Within HSE06, Pb4SSe3 (P4/mmm) (-3% uniaxial strain along [001]) is found to have a calculated minimum direct band gap of 0.402 eV.

Within PBEsol, rutile-type SiO<sub>2</sub> (remark: doubtful) is found to have a calculated minimum direct band gap of 5.318 eV. As measured, it has an optical gap of 8.75 eV (single crystal, 290 K, optical absorption threshold).

ZnSiN2 (R3m) (-4.5% biaxial strain in the (0001) plane, other dimensions held) was studied in HSE06@PBE, where its calculated minimum direct band gap equals 2.693 eV.

Within GW (G₀W₀@PBEsol), 2H-ZnSe (+1.5% (0001) biaxial strain) is found to have a calculated minimum direct band gap of 2.276 eV. Experiment gives unstrained ZnSe (wurtzite, P63mc) a band gap of 2.8 eV.

rhombohedral Li<sub>2</sub>TaNbO<sub>6</sub> (#148) was studied in PBE, where its calculated minimum direct band gap equals 3.100 eV.

Within WC, zinc-blende GaAs (-0.5% strain applied along the [110] axis) is found to have a calculated minimum direct band gap of 0.305 eV. Measurements on unstrained GaAs (sphalerite, F-43m) find a band gap of 1.42 eV (298 K).

Within PBEsol, trigonal Ga<sub>2</sub>BP<sub>3</sub> (#156) is found to have a calculated minimum direct band gap of 0.880 eV.

LiNbO3-type MgSnO<sub>3</sub> (-3% strain applied along the [0001] axis) was studied in GW (G₀W₀@PBE), where its calculated minimum direct band gap equals 4.223 eV.

Within PBEsol, a sheet of Ga3TeSeS (+1.5% biaxial strain in its plane) is found to have a calculated minimum direct band gap of 1.550 eV.

Li3Sb (Fm-3m) (-2.25% uniaxial strain along [111]) was studied in r2SCAN, where its calculated minimum direct band gap equals 3.096 eV. When Li3Sb (Fm-3m) is measured, the smallest direct gap is 3.1 eV (film, optical).

cubic Cu<sub>2</sub>O (#224) (+4.5% strain applied along the [110] axis) was studied in PBEsol, where its calculated minimum direct band gap equals 0.478 eV. Measurements on unstrained Cu2O (cuprite, Pn-3m) find a band gap of 2.17 eV.

trigonal WSeTe (#164) (under biaxial strain of +2% in the (0001) plane, other dimensions fixed) was studied in HSE06@PBE, where its calculated minimum direct band gap equals 1.478 eV.

orthorhombic Al<sub>3</sub>PN<sub>2</sub> (#36) was studied in HSE06, where its calculated minimum direct band gap equals 3.566 eV.

corundum-type In<sub>2</sub>S<sub>3</sub> was studied in HSEsol, where its calculated minimum direct band gap equals 1.655 eV. Measurements on In2S3 (β, I41/amd) find a smallest direct gap of 2.0 eV (300 K, optical).

SnO2 (C2/c) was studied in HSE06@PBE, where its calculated minimum direct band gap equals 2.749 eV. Experiment gives SnO2 (rutile, P42/mnm) a band gap of 3.7 eV.

Within PBE, HgF2 (Fm-3m) (at 6 GPa) is found to have a calculated minimum direct band gap of 0.939 eV.